First-principles data

With r2SCAN meta-GGA, we obtain for trirutile cobalt tantalate a bulk modulus B_0 of 207 GPa.

With r2SCAN meta-GGA, we obtain for AgY (Pm-3m) a bulk modulus B_0 of 72 GPa. Experimentally, AgY (Pm-3m) has a bulk modulus of 70.1 GPa (single crystal, from measured single-crystal elastic constants).

With r2SCAN meta-GGA, we obtain for Al7PdSr2 (P-4m2) a bulk modulus B_0 of 64 GPa.

Calculations on Rb2Li2CeO4 (C2/m) with r2SCAN meta-GGA yield a bulk modulus B_0 of 61 GPa.

Calculations on MgMn4O8 (R-3m) with r2SCAN+U yield a bulk modulus B_0 of 106 GPa.

Calculations on Cd2Mg3S6Zn (P-4m2) with PET-OMat-S (machine-learned potential) yield a bulk modulus B_0 of 56 GPa.

With r2SCAN meta-GGA, we obtain for NbSi6Ta2 (C222) a bulk modulus B_0 of 192 GPa.

With DFT (PBEsol), we obtain for AlMgRh (P-62m) a bulk modulus B_0 of 114 GPa.